According to HSE06 with spin–orbit coupling, holes in CdSnSbP (I212121) has a maximum S²σ/τ at 300 K of 4.7 ×10¹⁰ W/(m K² s), a maximum S²σ/τ at 600 K of 18 ×10¹⁰ W/(m K² s) and a maximum S²σ/τ at 900 K of 39 ×10¹⁰ W/(m K² s).

According to r2SCAN meta-GGA, orthorhombic TiGeSi (Cmcm, No. 63) has a silicon 3p occupation number per atom of 2.8 and an occupied Si 3p band centre relative to EF of -4.46 eV.

At the r2SCAN meta-GGA level, amorphous Ta56Zr36N8 (remark: a learned potential made the glass) shows a dens. of 11.717 g/cc, an average CN of 12.087, a mean bond length of 3.015 angstrom and an energy of formation of -0.063 eV per atom.

At the r2SCAN meta-GGA level, hexagonal Sc2ZrZn6 (P6/mmm, No. 191) shows a magnetic moment of 0.1 μB/atom.

At the SevenNet-0 (machine-learned potential) level, tetragonal SrNiPdGaSi (P4/nmm, No. 129) (1 + 1 superlattice) shows a volume per atom of 18 Å³/atom.

According to HSE06 hybrid DFT, an As_Sb center in hexagonal Sc4SbS3 (P6_3/mmc, No. 194) (1 in 6) has a N(E) within ~0.4 eV of EF of 0.376 states/eV per atom.

According to r2SCAN+rVV10 with HSE06 band edges, a film of calcium(001) on rock salt-structured magnesium oxide (001) has a φBn of 2.17 eV.

At the r2SCAN meta-GGA level, orthorhombic Nb6VSn (Cmmm, No. 65) shows a N(EF) of 0.84 per eV per atom.

According to r2SCAN meta-GGA, Sb2SiO5 (Cmc21) (remark: doubtful: it relaxed to a cell whose proportions differ from the given one's by over 8%; without LO-TO splitting) has a maximum zone-center phonon frequency (no LO-TO splitting) of 1038 cm^-1.

According to r2SCAN+U, orthorhombic Zn3Co2Fe12O24 (Imm2, No. 44) has an average Bader volume of Zn of 11.0 Å³, an average Bader volume of Co of 9.9 Å³, an average Bader volume of Fe of 7.5 Å³ and an average Bader volume of O of 12.8 Å³.

At the r2SCAN meta-GGA level, Fe2MnCo5Al4 (I4/mmm) shows a magnetic moment of 1.2 μB/atom.

At the r2SCAN+rVV10 level, amorphous SiB3.5C5.5 (density 2.907 g/cm³) (remark: a learned potential made the glass; this method failed its lab check; its conductivities tend to be low) shows an Allen–Feldman (AF) thermal conductivity at T = 300 K of 1.67 W/mK and a thermal diffusivity κ/(ρc) at 300 K of 0.689 mm²/s.

According to r2SCAN meta-GGA, orthorhombic ZrTi2Ni (Cmcm, No. 63) has a formation energy per atom of -0.2 eV per atom.

According to r2SCAN meta-GGA, trigonal NiAuSn2 (P-3m1, No. 164) has a formation energy per atom of -0.2 eV per atom.

At the r2SCAN+rVV10 with HSE06 band edges level, F-43m CuBr(110) on Cc Cu2GeSe3(010) shows a valence band offset (CuBr relative to Cu2GeSe3) of -0.596 eV and a conduction band offset (CuBr relative to Cu2GeSe3) of 1.11 eV.

According to LMBJ, Cd2Zn2Hg2S5Te (P1) has a theoretical Eg of 1.9 eV.

At the HSE06+D3 level, monoclinic stannane (SnH4) (C2/c, No. 15) (at 2 GPa) shows a theoretical Eg of 5.2 eV.

According to r2SCAN meta-GGA, monoclinic Y2RhGeSi (C2/m, No. 12) has a compression modulus of 105 GPa.

According to PET-OMAD-S (machine-learned potential), trigonal Pb4Si3C (P3m1, No. 156) has a lowest zone-centre optic mode frequency (negative when imaginary) of 17.05 cm^-1.

According to HSE06 hybrid DFT, trigonal Rb2PdPoO6 (P-3m1, No. 164) has a theoretical Eg of 3.2 eV.

According to HSE06 hybrid DFT, trigonal CaAl2Ge2 (P-3m1, No. 164) has a lowest zone-centre optic mode frequency (negative when imaginary) of 87.68 cm^-1.

According to r2SCAN+rVV10, the 2D heterostructure hafnium triselenide/platinum dioxide has a binding energy between the layers of 17.17 meV/Å^2 and a vdW gap width of 3.054 angstrom.

According to HSE06 with spin–orbit coupling, holes in AuIn5S8 (F-43m) has a Seebeck coefficient (1e+18 cm⁻³ doping, 600 K) of 44 μV K⁻¹, a Seebeck coefficient (1e+19 cm⁻³ doping, 600 K) of 568 μV K⁻¹, a Seebeck coefficient (1e+20 cm⁻³ doping, 600 K) of 390 μV K⁻¹ and a Seebeck coefficient (1e+21 cm⁻³ doping, 600 K) of 190 μV K⁻¹.

As measured, PtAs2 (Pa-3) has a Debye temperature of 325 K (approximate). At the r2SCAN meta-GGA level, cubic platinum diarsenide (PtAs2) (Pa-3, No. 205) shows a compressional wave velocity vp of 5.20 km s⁻¹, a shear wave velocity of 3.07 km s⁻¹ and a Debye temperature θD of 383 K.

At the WC level, tetragonal NbCo3Si2 (P4/mmm, No. 123) shows a magnetic moment of 0.1 μB/atom.

When MoSi2 (I4/mmm) is measured, the volume is 13.42 Å³/atom (diffraction). At the vdW-DF2 level, orthorhombic molybdenum disilicide (MoSi2) (Cmcm, No. 63) shows a volume per atom of 15 Å³/atom.

According to r2SCAN+rVV10 with HSE06 band edges, an In_Sn center in tetragonal barium tetrafluorostannate (BaSnF4) (P4/nmm, No. 129) has a ZPL (e⁻ capture at q = 0) of 2.43 eV, an E_rel (e⁻ capture at q = 0) of 1.29 eV, a mean phonon energy of the q → q − 1 electron-capture transition with q = 0 of 39 meV, a S (Huang–Rhys, lower bound) for e⁻ capture at q = 0 of 32.7, a configuration-coordinate crossing-point barrier for electron capture by the 0 charge state of 0.25 eV and a peak photon energy emitted if electron capture by the 0 charge state is radiative of 1.13 eV.

According to r2SCAN meta-GGA, orthorhombic Zr2Zn2Ga (Cmmm, No. 65) has an electric field gradient Vzz at Zr of -7.46 ×10²¹ V/m², an asymmetry parameter η of the Zr EFG tensor of 0.20, a magnitude of CQ(Zr) of 31.7 MHz, a max. NQR freq. (Zr) of 9.45 MHz, an electric field gradient Vzz at Zn of 3.58 ×10²¹ V/m² and an asymmetry parameter η of the Zn EFG tensor of 0.83.

At the DD-RSH-CAM+SOC level, rhombohedral CsClF6 (R-3, No. 148) shows a theoretical Eg of 7.0 eV.

At the DD-RSH-CAM with spin-orbit coupling level, defect chalcopyrite zinc gallium telluride (I-4, No. 82) shows a theoretical difference between the lowest direct and fundamental band gaps (E_dir − Eg) in DD-RSH-CAM of 0.24 eV.

According to AM05, L12 Ni3In (-1.2% uniaxial strain along [001]) has a magnetic moment of 0.2 μB/atom.

According to r2SCAN+rVV10, a nickel(II) sulfide (02-21)/LiAlSi(110) stack has a shortest distance across the interface of 2.25 angstrom and an interface dipole (ID) of 1.54 eV.